Within OFR2, AsTe [Fm-3m, no. 225] (-1% strain applied along the [001] axis) is found to have a volume of 24.9 Å³/atom.
Y2BiO2 [I4/mmm, no. 139] was studied in DFT (r2SCAN), where its volume equals 20.2 Å³/atom.
Within r2SCAN+U, CsK2YbCr2O8 [Cm, no. 8] is found to have a volume of 16.7 Å³/atom.
ThTe [Pm-3m, no. 221] was studied in r2SCAN+rVV10, where its volume equals 28.4 Å³/atom. Experiment gives ThTe (Pm-3m) a volume of 28.27 Å³/atom (diffraction).